DFT results

CsK(NO3)2 (C2/c) by r2SCAN -> energy above hull 14 meV/atom, cohesive energy 3.87 eV/atom, density 2.66 g/cm³
ordered Zr3In0.5Ga0.5 (#123) by r2SCAN -> states at the Fermi level 0.68 per eV per atom
Na2Cr2SiSe6 (C2/m) by r2SCAN -> mean electron effective mass 1.80 electron masses
Rh2NiGa (P4/mmm) by r2SCAN -> interband ε2 (0.5 eV) 41, interband ε2 (0.75 eV) 36, interband ε2 (1 eV) 35, interband ε2 (1.25 eV) 35, interband ε2 (1.5 eV) 28, interband ε2 (2 eV) 28
CaGa4 (#12) by r2SCAN -> density 5.34 g/cm³
TaVO5 (P-1) by PBE0 -> volume 11 Å³ per atom [experiment: TaVO5 (Pnma): volume = 16.19 Å³/atom (diffraction)]
LiCuC2 (#123) by PBEsol (remark: without LO-TO splitting) -> highest zone-center phonon frequency 1984 cm⁻¹
SrCuMnGe2 (#119), (100) facet, 6.3 Å thick layer by PBEsol -> mean distance to the nearest neighbour 2.547 Å, distance between the film's outermost nuclei 4.395 Å, shortest distance between two atoms 2.345 Å
VSbO5 (C2/c), (11-1) surface, ending in half a plane of Sb over O by r2SCAN -> outer atoms move out from slab middle (Sb) -0.02 Å
Pd8Si3Ge (I4mm) by PET-OMat-S (machine-learned potential) -> bulk modulus 157 GPa
ordered Ba0.8Sr0.2O (#87) by r2SCAN -> static dielectric constant 52
ScIn3Al4N8 (#156), Pb-for-In substitution (site 3 of 3), 1 out of 9 by HSE06 -> computed widest gap near the Fermi level 1.477 eV, computed gap between filled and empty levels 0.000 eV
CsLiI2 (Immm) by PBEsol -> formation energy -1.5 eV per atom
AgMgCr2O8 (#12) by r2SCAN -> field gradient Vzz (Ag) -12.1 ×10²¹ V/m², field gradient's asymmetry (Ag) 0.49, field gradient Vzz (Mg) -0.34 ×10²¹ V/m², field gradient's asymmetry (Mg) 0.97, quadrupole coupling size (Mg) 1.66 MHz, highest NQR line (Mg) 0.441 MHz
NiSnGe (#216) by MACE-MPA-0 (machine-learned potential) -> volume 18 Å³ per atom
Rh4Ni3PtGe4 (#215), external pressure of 12 GPa by PET-OMAD-S (machine-learned potential) -> volume 14 Å³ per atom
Ni2Rh (#71), (013) facet by r2SCAN -> work function 4.9 eV
Tl2U2HfTe6 (#12) by r²SCAN+rVV10 -> states at the Fermi level per eV per atom of its element (Te 5p) 0.013
glassy Si0.378C0.427N0.195:H (18 at.% H, 2.638 g/cm3) by r²SCAN+rVV10 (remark: a learned potential made the glass) -> pressure 2.6 GPa
SrSnS2 (#14), negative charge carriers (e⁻) by HSE06 + spin-orbit coupling -> Seebeck coefficient at 300 K (doping 1e+18 per cm³) -474 μV/K, Seebeck coefficient at 300 K (doping 1e+19 per cm³) -281 μV/K, Seebeck coefficient at 300 K (doping 1e+20 per cm³) -118 μV/K, Seebeck coefficient at 300 K (doping 1e+21 per cm³) -28 μV/K
Cu2MoO4 (Fd-3m) by r2SCAN -> gap slope with pressure -14.1 meV/GPa, computed gap slope with log volume 1.76 eV, computed least direct gap slope with log volume 1.76 eV, hydrostatic bulk modulus 125 GPa
Zn7S2Se3Te2 (#160) by Stillinger-Weber (force field) (remark: without LO-TO splitting) -> highest zone-center phonon frequency 423 cm⁻¹
FeCo5Al4 (#166) by r2SCAN -> net magnetic moment 0.0 μB per atom
Ca8Zn3CoSi8O28 (P-4) by r²SCAN+U (remark: the magnetic order is undecided) -> largest atomic moment 2.50 μB, magnetisation 0.06 T, lead of parallel spins over the best other order 0.0 meV per magnetic atom
Sc5Co2AuIn2 (#127) by r2SCAN -> net magnetic moment 0.0 μB per atom
BaHgSb2 (#129) by PBEsol -> volume 30 Å³ per atom
Au2B2S2TeSe (#5) by DD-RSH-CAM+SOC -> computed band gap 1.0 eV
Fm-3m Ir(111)/P-3m1 CaMg2Sb2(0001) junction by r²SCAN+rVV10 -> shortest distance across 2.65 Å, interface dipole 2.64 eV
Rb2MgPa2Se6 (#12) by HSE06 -> computed band gap 2.2 eV
ZnBeSe2 (#115) by r2SCAN -> electron Frohlich coupling 0.463, electron polaron binding 20 meV, electron polaron mass 0.25 m_e, hole Frohlich coupling 0.694, hole polaron binding 30 meV, hole polaron mass 0.60 m_e
layered hexagonal MgMoN2, vacant Mo site by r²SCAN with HSE06 band edges (remark: further charges may be stable) -> unpaired electrons (charge -1) 1, unpaired electrons (charge -2) 2, unpaired electrons (charge -3) 1
MgTi4Te8 (#166) by HSE06 -> computed band gap 0.0 eV